Computed values

Formula  Space group  Case  Theory  Remark  Result  observed
SrPu2H8  C2/m  -  r2SCAN  -  sizes of spin moments (with spin-orbit coupling, Pu) 4.06 μB  -
AlGaCo<sub>2</sub>Fe<sub>2</sub>Mn<sub>2</sub>  P-4m2  -  r2SCAN  -  shear modulus 100 GPa; Young's modulus 239 GPa; Poisson ratio 0.19; density 7.52 g/cm³; hydrostatic bulk modulus 130 GPa; universal anisotropy index 0.82  -
La2RhIr4Ge3  P-4m2  -  r2SCAN  -  states at Fermi level with spin-orbit coupling 0.50 per eV per atom  -
MnLiN  P4/nmm  -  HSE06  -  computed band gap 1.95 eV  -
NaNiVO4  R-3  -  r2SCAN  -  computed least direct gap 2.24 eV  -
YIn<sub>3</sub>Sb<sub>2</sub>Te<sub>6</sub>  Cm  -  MACE-MPA-0 (machine-learned potential)  without LO-TO splitting  top optical phonon 156 cm-1  -
NbSiO4  I41/amd  -  r2SCAN  -  density 4.80 g/cm³; energy above competing phases 101 meV/atom; cohesive energy 6.55 eV/atom  -
TiSi<sub>2</sub>(111) (Fddd)/tetragonal MgF<sub>2</sub>(100) interface  -  -  r2SCAN+rVV10  -  shortest distance across 2.62 Å; interface dipole -0.07 eV  -
SnHfO<sub>4</sub>  I4<sub>1</sub>md  -  r2SCAN  -  electron mass (in the ab plane) 0.40 m_e; electron mass (along c) 0.29 m_e  -
Al<sub>2</sub>CuCo  Pmc2<sub>1</sub>  -  PET-OMat-S (machine-learned potential)  without LO-TO splitting  top optical phonon 438 cm-1  -
Co<sub>2</sub>Na<sub>4</sub>K<sub>2</sub>O<sub>5</sub>  P4<sub>2</sub>/mnm  -  r2SCAN+U  -  mean Bader basin volume (K) 20.6 Å³; mean Bader basin volume (Na) 8.9 Å³; mean Bader basin volume (Co) 15.8 Å³; mean Bader basin volume (O) 19.1 Å³  -
HgNa<sub>4</sub>P<sub>2</sub>  R-3m  point defect P<sub>Hg</sub>, in the growth regime where the defect forms most readily  r2SCAN+rVV10 with HSE06 band edges  -  formation energy with Fermi level in mid gap 0.85 eV  -
ScNbCo2Sb2  Pmn21  -  r2SCAN  -  electron mass (along c) 1.2 m_e; electron mass (along a) 1.7 m_e; electron mass (along b) 2.4 m_e  -
In<sub>2</sub>Ni<sub>3</sub>S<sub>2</sub> shandite(0001) slab  -  S termination above Ni<sub>3</sub>In  r2SCAN  -  work function 5.22 eV  -
AgYBaSe<sub>3</sub>  Cmcm  -  PET-OMAD-S (machine-learned potential)  -  volume 26.0 Å³/atom  volume = 26.36 Å³/atom (diffraction)
Ho3Na3S8Sn  R-3m  -  r2SCAN  -  mean electron mass 0.36 m_e  -
FeRu/HfO<sub>2</sub> interface  -  -  r2SCAN  a learned potential made the glass; this method failed a lab check: effective work function on HfO₂  effective work function 4.32 eV  -
AlBa<sub>3</sub>F<sub>9</sub>  Pnma  -  r2SCAN  -  mean on site force constant (Ba) 110 N/m; mean on site force constant (Al) 404 N/m; mean on site force constant (F) 101 N/m  -
Pt<sub>2</sub>Nb<sub>3</sub>Hf<sub>3</sub>  Pmm2  under uniaxial strain of -1.5% in the [010] direction  rev-vdW-DF2  -  density of states within about 0.2 eV of the Fermi level 0.649 states/eV per atom  -
C<sub>14</sub>H<sub>22</sub>Cl<sub>4</sub>N<sub>4</sub>  P-1  -  r2SCAN+rVV10  -  nearest neighbours (H–N) 1.05 Å; nearest neighbours (C–H) 1.08 Å; nearest neighbours (C–C) 1.38 Å; nearest neighbours (H–Cl) 1.98 Å  -
Y2MoO3(SeO3)3  P-1  Mo on Y's site, site 2i at 0.2 0.18 0.17, in the growth that favours it most  r2SCAN with HSE06 band edges  -  formation energy with Fermi level in mid gap 2.70 eV  -
Heusler Co<sub>2</sub>MnSi  -  -  AM05  -  density of states within about 0.4 eV of the Fermi level 0.411 states/eV per atom; spin polarisation near the Fermi level 54.54 %; largest spin moment on one atom 2.930 μB  ordered moment = 3.6 μB (L21, for Mn)
Sn<sub>2</sub>Dy<sub>2</sub>O<sub>7</sub>  Fd-3m  ion: O, by: vacancy, directions: 1  a learned potential (on structures that it relaxed and DFT didn't)  -  migration barrier for O by vacancies along the easiest path, by a learned potential 0.87 eV  -
C<sub>7</sub>H<sub>17</sub>Br<sub>2</sub>MnNO<sub>4</sub>  P2<sub>1</sub>  -  r2SCAN+rVV10  -  mean Bader charge (N) -1.08 e; mean Bader charge (H) 0.17 e; mean Bader charge (Mn) 1.49 e; mean Bader charge (C) 0.45 e; mean Bader charge (O) -1.25 e; mean Bader charge (Br) -0.71 e  -
Pu<sub>3</sub>UY<sub>2</sub>N<sub>6</sub>  C2/m  -  r2SCAN  -  sizes of spin moments (with spin-orbit coupling, U) 0.68 μB; sizes of spin moments (with spin-orbit coupling, Pu) 4.25 μB  -
ZnAu  P2/m  -  r2SCAN  -  permittivity at 633 nm (ε1) -11; permittivity at 633 nm (ε2) 11  -
Nb3CrB7  Cmcm  -  r2SCAN  -  elastic constant (C44) 212 GPa; elastic constant (C55) 238 GPa; elastic constant (C66) 228 GPa  -
MoNa<sub>2</sub>OF<sub>5</sub>  I4mm  -  WC  -  net moment 0.11 μB/atom  -
Si2SeS3  Cm  electrons  r2SCAN with spin–orbit coupling  -  highest power factor over relaxation time (300 K) 7.0 ×10¹⁰ W/(m K² s); highest power factor over relaxation time (600 K) 18 ×10¹⁰ W/(m K² s); highest power factor over relaxation time (900 K) 30 ×10¹⁰ W/(m K² s)  -
LiO<sub>3</sub>  Imm2  -  r2SCAN  -  mean Bader charge (Li) 0.91 e; mean Bader charge (O) -0.30 e  -
InIr<sub>3</sub>Sc<sub>4</sub>  P4/mmm  -  r2SCAN  -  computed band gap 0.00 eV  -
a-Te<sub>61</sub>In<sub>20</sub>Ge<sub>19</sub>  -  -  r2SCAN with HSE06's shift  a learned potential made the glass  refractive index at 1550 nm 4.173  -